Calculated properties

When MoNiP8 [P-31c, No. 163] is calculated with DFT (r2SCAN), the per-axis rms displacement of Mo atoms from equilibrium at 298 K is 0.059 angstrom, the per-axis rms displacement of Ni atoms from equilibrium at 298 K is 0.057 angstrom and the per-axis rms displacement of P atoms from equilibrium at 298 K is 0.064 angstrom.

We ran B3LYP+SOC on barium aluminate [P6322, No. 182] (+1.5% [1-100] uniaxial strain, lateral dimensions fixed) and found that its lowest zone-center optical phonon frequency (negative if imaginary) is 31.64 1/cm.

Measurements on SrFeO2 (P4/mmm) find an ordered moment of 3.6 μB (for Fe, 10 K, neutron powder diffraction). We ran hybrid DFT (HSE06) on infinite-layer SrFeO2 [P4/mmm] and found that its magnitude of the largest Fe magnetic moment within atomic spheres is 3.42 Bohr magnetons.

We ran DFT (r2SCAN) on La5Ru2 [C2/c, No. 15] and found that its r2SCAN square-wire resistivity ρ (w = 8 nm, T = 300 K) is 238.2 micro-ohm cm.

We ran hybrid DFT (HSE06) on Ta_Si in hafnium silicate [I41/amd, No. 141] and found that its PL FWHM (300 K, hole capture, initial charge 0) is 0.75 eV.

When CoNi7Pt4 [P-1, No. 2] is calculated with DFT (r2SCAN), the volume is 12 Å³/atom.

When amorphous Sb28Ge13Ga6Te53 is calculated with r2SCAN+rVV10 (remark: a learned potential made the glass; this method failed its lab check; its conductivities tend to be low), the thermal conductivity at 300 K from Allen-Feldman theory is 0.162 W m-1 K-1 and the thermal diffusivity D at T = 300 K is 0.134 mm²/s.

When yellow-phase CsSnI3 [Pnma] is calculated with r2SCAN+rVV10 and r2SCAN, the hole Fröhlich coupling constant is 4.13, the polaron binding energy Ep (holes) is 57 meV, the hole polaron effective mass is 2.0 m0 and the average LO phonon energy is 13 meV.

We ran r2SCAN with HSE06 band edges on La on Sn's site in rutile SnO2 [P42/mnm] (remark: further charges may be stable) and found that its zero-phonon energy for electron capture at a centre of charge 0 is 1.89 eV, its Franck–Condon shift for electron capture at charge 0 is 1.09 eV, its average vibrational quantum for electron capture by a centre of charge 0 is 57 meV, its S (Huang–Rhys, lower bound) for e⁻ capture at q = 0 is 19.3, its classical energy barrier to non-radiative electron capture by the defect in charge state 0 is 0.15 eV and its luminescence band maximum for radiative capture of an electron by the defect with charge 0 is 0.80 eV.

We ran DFT (r2SCAN) on V2WRh5 [Pbam, No. 55] and found that its ratio of absorption cross-section to particle volume for a small sphere suspended in water at wavelengths of 400 to 700 nm is 7.7 μm²/μm³ and its ratio of absorption cross-section to particle volume for a small sphere suspended in water at wavelengths of 700 to 1350 nm is 2.3 μm²/μm³.

We ran hybrid DFT (HSE06) on Na2Zn2O3 [P43212, No. 96] and found that its calculated band gap is 2.9 eV.

We ran r2SCAN+U on CoMoF5 [I-4, No. 82] and found that its crystallographic density Dx is 4.16 g/cm3 and its E_hull (compound itself excluded from the hull) is 86 meV/atom.